RuAl in P-6m2 / r²SCAN / minimum optical phonon frequency ω_min at the Γ point (imaginary modes negative): 235.4 1/cm / phonon resistivity ρ_ph perpendicular to c at T = 300 K: 18.27 μΩ·cm / ρ_ph(300 K) along c: 1.516 μΩ·cm / λ: 0.319 / electron MFP at 300 K: 18.49 nm [observed: RuAl (Pm-3m): resistivity = 14.3 μΩ cm (polycrystal, 300 K, van der Pauw)]
2H-SiC in P63mc, -1.5% biaxial strain in the (10-10) plane / GGA-PBEsol / minimum optical phonon frequency ω_min at the Γ point (imaginary modes negative): 250.2 1/cm / lattice thermal conductivity at 300 K, averaged over x, y and z: 596.7 W/m·K / lattice thermal conductivity perpendicular to the c axis at 300 K: 617.0 W/m·K / c-axis κ_lat at 300 K: 556.2 W/m·K / Tr(κ_L)/3 at 300 K with zero isotopic mass variance: 682.8 W/m·K [observed: unstrained SiC (4H, P63mc): thermal conductivity = 345 W/(m K) (single crystal, along c, 300 K, semi-insulating); unstrained SiC (hexagonal α, P63mc): thermal conductivity = 490 W/(m K) (single crystal, in the basal plane, 298 K); unstrained SiC (α, P63mc): thermal conductivity = 490 W/(m K) (300 K)]